DFT results

KCaHoBr6 [P-31c] by r2SCAN+rVV10 → hole mass (in the ab plane) 15 m_e, hole mass (along c) 1.3 m_e
BaRhIrAs2 [I-4m2] by r²SCAN → resistivity times mean free path along worst axis 16.4 ×10⁻¹⁶ Ω m²
NdP3O9 [C2221] by HSE (remark: 4f moments left out) → magnetic moment 0.00 μB/atom
CaIn2P2 [R-3m] by r2SCAN+rVV10 → elastic constant (C11) 125 GPa, elastic constant (C12) 30.1 GPa, elastic constant (C13) 33.4 GPa, elastic constant (C33) 116 GPa, elastic constant (C44) 34.5 GPa, elastic constant (C14) 11.9 GPa
Sc3NiCu2 [Cmmm] by r²SCAN → lattice constant a 4.542 Å, lattice constant b 13.57 Å, lattice constant c 3.208 Å, density 5.384 g/cm³, mean distance to the nearest neighbour 2.748 Å, shortest distance from Cu to its first shell of neighbours 2.771 Å
LuTaO4 [I41/a], (101) surface plane, O-terminated, with Lu beneath, from the bulk band edges by r²SCAN → surface ionization energy 6.00 eV
CsTmSiS4 [P212121] by r²SCAN → density 4.07 g/cm³, energy above competing phases -28 meV/atom [expt.: CsTmSiS4 (phase not stated): density = 4.12 g/cm³ (X-ray density, orthorhombic)]
ordered La3In0.5Ga0.5 [P4/mmm] by r²SCAN → absorption of a small sphere in water (400 to 700 nm) 16 μm²/μm³, absorption of a small sphere in water (700 to 1350 nm) 3.7 μm²/μm³
SrAuZn2Ge [I4mm] by PET-OMat-S (machine-learned potential) → lowest optical phonon at the zone centre (negative if imaginary) 64.04 cm⁻¹
Ga4SnS7 [Pc] by HSE → volume 23.8 Å³/atom [expt.: volume = 22.91 Å³/atom (293 K, diffraction)]
Sr2Ti6O13 [C2/m] by r2SCAN+U → mean phonon frequency (Sr) 96 cm-1, mean phonon frequency (Ti) 314 cm-1, mean phonon frequency (O) 416 cm-1
Ag2SnTeS2 [Imm2] by r2SCAN+rVV10 shifted to the HSE06 gap → calculated onset above band gap 0.06 eV, onset of direct absorption at 10 per μm 2.03 eV, direct absorption at 589 nm 11 per μm, efficiency of an ideal solar cell 0.5 μm thick by direct absorption 28.4 %